Calculated properties

formula	space group	case	expt.	method	result
Cs2AgPbBr2Cl4	I4/mmm	-	-	isotropic Eliashberg theory in r²SCAN	superconducting temperature by isotropic Eliashberg theory 0.2 K
thallium-doped SnO with a dopant concentration of 10^18.3 cm⁻³, grown at 550 °C and anion share 1	-	-	-	r²SCAN	log10 of the holes per cm³ 19.36; log10 of the solubility per cm³ 19.96; supersaturation -0.374 eV
Cr3Si-type V3Au	-	-	V3Au (Pm-3m): volume 15.57 Å³/atom (diffraction)	PW91	volume 14.5 Å³/atom
KMn3O6	Cmcm	-	-	r2SCAN meta-GGA	density 3.58 g/cm³; energy above competing phases 5 meV/atom; cohesive energy 4.84 eV/atom
Ti3Rh	Pm-3n	-	-	DFT (PBE)	formation energy -0.42 eV/atom
Ti2TcRu	P4/mmm	-	-	phonons alone in r²SCAN, at 300 K	mean free path of electrons at 300 K in r2SCAN 9.6 nm
ordered Mg0.5Hg0.5O	P-4m2	-	-	MACE-MPA-0 (machine-learned potential)	formation energy -1.52 eV/atom
hexagonal Li3P	P63/mmc	-1% biaxial strain in the (11-20) plane	-	DFT-LDA	hole mass (harmonic mean over directions) 0.639 m_e